Computed values

Crystal  Space group  Case  Theory  Remark  Result  experiment
monoclinic Li6Mg3CrGe2O12  No. 6  -  r2SCAN+U  -  bulk modulus 90 GPa  -
orthorhombic GaB2P3  No. 44  -  MACE-MPA-0 (machine-learned potential)  -  bulk modulus 102 GPa  -
monoclinic PmDyO2Se  No. 11  -  r2SCAN shifted to the HSE06 gap  -  refractive index at long wavelengths 2.22; electronic permittivity 4.94; refractive index at 589 nm 2.31; birefringence at long wavelengths 0.122; birefringence at 589 nm 0.151; Abbe number 20  -
Fm-3m Ag(111) on F-43m BAs(111)A, fit 3  -  -  r2SCAN+rVV10 with HSE06 band edges  this method failed a lab check: a barrier's change between two metals on one substrate  electron barrier 1.26 eV; hole barrier 0.494 eV  -
orthorhombic La2PdO4  No. 64  -  r2SCAN  -  volume 15.1 Å³/atom  La2PdO4 (I4/mmm): volume 14.82 Å³/atom (diffraction)
LuY3O6  C2  -  HSE06  -  electronic permittivity 3.57; refractive index 1.89; birefringence 0.002; reflectance below the gap 0.095; electronic polarisability 16.1 Å³ per formula unit  -
La3RhPt2In3  P-62m  (10-10) surface, 19.9 Å film  vdW-DF3-opt2  doubtful: it includes the strain energy of another functional's geometry  surface energy 1.25 J/m2  -
cubic NbPtGa  No. 216  -  r2SCAN  -  electrons per atom (filled shells, Ga 4p) 2.4; band centre from the valence band top (filled shells, Ga 4p) -2.59 eV  -
triclinic C4H12F4O2S2Sn2  No. 2  under 3 GPa  HISS+SOC  -  calculated band gap 5.38 eV  -
orthorhombic ordered In0.8Ga0.2As0.2Sb0.8  No. 44  -  BEEF-vdW  -  calculated band gap 0.00 eV  -
trigonal WSeS (tungsten sulfide selenide)  No. 164  S_Se defect, under the most favorable growth conditions for the defect  r2SCAN+rVV10 with HSE06 band edges  -  formation energy with Fermi level in mid gap -0.06 eV  -
hexagonal cadmium(II) telluride  -  V_Cd defect  r2SCAN+rVV10 with HSE06 band edges  further charges may be stable  unpaired electrons (charge +2) 0.00; unpaired electrons (charge 0) 0.00; unpaired electrons (charge -1) 1; unpaired electrons (charge -2) 0.00  -
epsilon-triiron nitride  -  -  PBEsol+SOC  -  density of states within about 0.2 eV of the Fermi level 0.796 states/eV per atom; largest spin moment on one atom 2.071 μB; largest orbital moment on one atom, in size 0.044 μB  ordered moment 2 μB (powder, for Fe, SQUID magnetometry)
stannite Cu2CdSiTe4  -  -  HSE06  -  calculated least direct gap 1.29 eV; calculated band gap with spin-orbit coupling 1.07 eV  -
K6NaF8  P-31m  -  HSE06  -  calculated band gap 0.00 eV  -
rhombohedral BaC2O2N2 (barium cyanate)  No. 167  free holes  r2SCAN + SOC  The holes are so heavy that they may hop rather than move in bands, which the calculation assumes  Seebeck coefficient at 600 K (doping 1e+18 per cm³) 830 μV/K; Seebeck coefficient at 600 K (doping 1e+19 per cm³) 632 μV/K; Seebeck coefficient at 600 K (doping 1e+20 per cm³) 434 μV/K; Seebeck coefficient at 600 K (doping 1e+21 per cm³) 235 μV/K  -